Calculated properties

When Cs4RbK3I8 (R-3m, #166) is calculated with r2SCAN+rVV10, the average Bader charge of Cs is 0.81 e, the average Bader charge of Rb is 0.82 e, the average Bader charge of K is 0.84 e and the average Bader charge of I is -0.82 e.
We ran r2SCAN+rVV10 with HSE06 band edges on Pca21 HfO2(110) on Ima2 Ca2Al2O5(010) and found that its barrier height for holes going from HfO2 to Ca2Al2O5 is -0.58 eV and its barrier height for electrons going from Ca2Al2O5 to HfO2 is 0.17 eV.
In experiments on CaAl2SiO6 (alloy, C2/c), the Debye temperature is 820 K (calorimetric, T^3 law applied to the lowest-temperature adiabatic heat capacities). When CaAl2SiO6 (Cc) is calculated with r2SCAN, the max. phonon frequency is 1092 1/cm, the maximum longitudinal phonon frequency at the Gamma point is 1091 1/cm, the average phonon frequency ⟨ω⟩ is 479 1/cm, the Debye characteristic temperature from the first moment of the phonon spectrum is 919 K, the widest gap in the phonon density of states is 17 1/cm and the zero-point energy is 89.1 meV atom⁻¹.
When CaIr3P2 (C2/m) is calculated with r2SCAN, the interband imaginary permittivity ε″ at 3 eV is 15 and the interband imaginary permittivity ε″ at 5 eV is 8.9.
When TaOCl2 (tantalum oxide dichloride) (C2/m, #12) is calculated with r2SCAN+rVV10, the binding energy per atom relative to free atoms (SOC included) is 5.48 eV/atom.
We ran r2SCAN on Zr4BiSbP2 (P-6m2, #187) and found that its L* is 74, its a* is -1, its colour coordinate b* is 2 and its chroma in the CIE L*a*b* colour space is 2.
When YMgPd6 (P4/mmm, #123) is calculated with r2SCAN, the 4d orbital population per Y atom (occupied states) is 2.0, the Y 4d-band center vs. E_F (occupied states) is -2.76 eV, the 4d orbital population per Pd atom (occupied states) is 9.4 and the Pd 4d-band center vs. E_F (occupied states) is -2.51 eV.
We ran r2SCAN+U+rVV10 on Rb3MnBr7 (P4/mbm, #127) and found that its net magnetic moment μ is 0.3 μB per atom.
When BaNiMo2O8 (R-3, #148) is calculated with r2SCAN+U, the ⟨μ_spin(Ni)⟩ including induced moments is 2 μB.
We ran HSE06 on La2HfN (Immm, #71) and found that its lowest optical phonon frequency at Γ (imaginary shown as negative) is 101.1 1/cm.
When the (100) TlBi2SbTe2I6 surface (C2, #5) is calculated with r2SCAN+rVV10, the surface energy σ is 0.2 J/m^2.
When GaAlNAs (P2221, #17) ((010) in-plane biaxial strain of -1%) is calculated with r2SCAN, the cell parameter a is 4.979 Å, the cell length b is 5.096 Å, the unit-cell edge length c is 5.014 Å, the D_calc is 4.846 g/cm³, the nearest-neighbor distance averaged over all atoms is 2.090 Å and the distance from gallium to the closest atom in its first coordination shell is 2.087 Å.
We ran r2SCAN+rVV10 on the (001) ZnV2OTe2 surface (I-4m2, #119) and found that its surface energy σ is 0.4 J/m^2.
We ran r2SCAN on Pr3Sn5 (Cmcm, #63) and found that its distance between nearest tin atoms is 3.03 Å and its NN Pr–Sn separation is 3.20 Å.
When FeCuZn3 (P21/m, #11) is calculated with r2SCAN, the maximum spin moment within an atomic sphere is 2.79 μB.
When Ni8As (I4/mmm, #139) is calculated with r2SCAN, the net magnetic moment μ is 0.5 μB per atom.
When RbKSn2Sb2 (P3m1) is calculated with r2SCAN+rVV10, the hole effective mass in the ab plane is 1.1 mₑ and the m_h* (∥ c) is 0.14 mₑ.
When a Cl atom occupying an O lattice site (ClO) in InAlO3 (P63/mmc, #194) (4f site at (1/3, 2/3, 0.09)) is calculated with r2SCAN with HSE06 band edges, the ε(1+/0) − E_v is 4.01 eV and the E_c − ε(1+/0) is 0.04 eV.
We ran HSE06 on Ba2CoHgO4 (P2/m, #10) (remark: doubtful) and found that its calculated bandgap energy is 2.9 eV.
We ran r2SCAN on Cs2AgCoI2Cl4 (C2/m, #12) and found that its energy relative to the composition-weighted average of Cs2AgCoCl6 and Cs2AgCoI6 in their P-3m1 forms is 1.982 meV atom⁻¹.
Experimentally, ZrSe2 (P-3m1) has an optical gap of 1.2 eV (C6 (CdI2 type), 298 K). We ran derived from HSE06+D3 and from r2SCAN's bands fitted to HSE06's (with spin-orbit coupling) on ZrSe2 (zirconium diselenide) (P-3m1, #164) and found that its calculated band gap including spin-orbit coupling is 0.42 eV.
We ran r2SCAN on AgTiVO5 (C2/c, #15) and found that its V/N is 13 Å³ per atom.
In experiments on unstrained Sb2Se3 (orthorhombic Pbnm, Pnma), the highest zone-centre phonon is 213.3 cm⁻¹ (single crystal, Raman spectroscopy). We ran rVV10 on orthorhombic antimony triselenide (Pnma, #62) (uniaxial strain ε = -2% along [001]) (remark: without LO-TO splitting) and found that its highest phonon wavenumber at q = 0 (without LO–TO splitting) is 204 1/cm.
We ran r2SCAN on In2Sn5 (Immm, #71) and found that its In-5s N(E_F) per eV per In atom is 0.11, its In-5p N(E_F) per eV per In atom is 0.32, its Sn-5s N(E_F) per eV per Sn atom is 0.078 and its Sn-5p N(E_F) per eV per Sn atom is 0.41.
We ran r2SCAN+rVV10 on SnBiAs2 (R-3m, #166) (remark: metallic, and in good metals electrons carry most of the heat) and found that its Pugh's ratio B/G is 2.01, its longitudinal acoustic velocity is 3.90 km/s, its S-wave velocity V_S is 2.13 km/s, its mean acoustic wave velocity is 2.38 km/s, its Θ_D is 242 K and its κ_ph,min is 0.53 W/(m K).
We ran r2SCAN on CaTeF6 (Fm-3m, #225) and found that its E(VB) − E(VB−1) is 2.67 eV.
When holes in the valence band of Cu2TeSe3 (Cc, #9) is calculated with r2SCAN with spin–orbit coupling (remark: The undoped crystal's own electrons and holes change the coefficient by 10 μV/K or more up to 10¹⁹ per cm³ at 600 K and up to 10²⁰ at 900 K, and the second set's often at heavier doping and lower temperature too. Those values hang on the gap, and on giving electrons and holes the same relaxation time. r2SCAN usually makes a gap too narrow. HSE06 gives these bands a gap of 0.97 eV), the maximum PF/τ at 300 K is 16 ×10¹⁰ W/(m K² s), the maximum PF/τ at 600 K is 38 ×10¹⁰ W/(m K² s) and the maximum PF/τ at 900 K is 51 ×10¹⁰ W/(m K² s).
We ran r2SCAN+rVV10 on RbBaBiBr6 (P-31c, #163) and found that its 4p orbital population per Rb atom (occupied states) is 6.0, its band center ε_4p − E_VBM of occupied Rb states is -9.02 eV, its 5p orbital population per Ba atom (occupied states) is 6.0, its band center ε_5p − E_VBM of occupied Ba states is -11.17 eV, its 6s orbital population per Bi atom (occupied states) is 2.0 and its band center ε_6s − E_VBM of occupied Bi states is -8.99 eV.
When LaPd5Ga2 (Immm, #71) is calculated with r2SCAN, the reflectivity for light of wavelength 450 nm is 59 %, the reflectivity for light of wavelength 550 nm is 59 %, the reflectivity for light of wavelength 633 nm is 58 % and the reflectivity for light of wavelength 650 nm is 58 %.
When the (101) Na2ZnS2 surface (Ibam, #72) (Na termination above S, from the bulk band edges) is calculated with HSE06, the surface ionisation energy is 6.0 eV.
When holes in the valence band of Ag2CuPS4 (I-4, #82) is calculated with HSE06 with spin–orbit coupling, the absolute Seebeck coefficient S(T = 300 K) at doping level N = 1e+18 cm⁻³ is 624 μV/K, the absolute Seebeck coefficient S(T = 300 K) at doping level N = 1e+19 cm⁻³ is 428 μV/K, the absolute Seebeck coefficient S(T = 300 K) at doping level N = 1e+20 cm⁻³ is 248 μV/K and the absolute Seebeck coefficient S(T = 300 K) at doping level N = 1e+21 cm⁻³ is 124 μV/K.
We ran r2SCAN+rVV10 on C17H15N3OS (P-1, #2) and found that its calculated smallest valence-to-conduction band separation at the same k-point is 2.14 eV.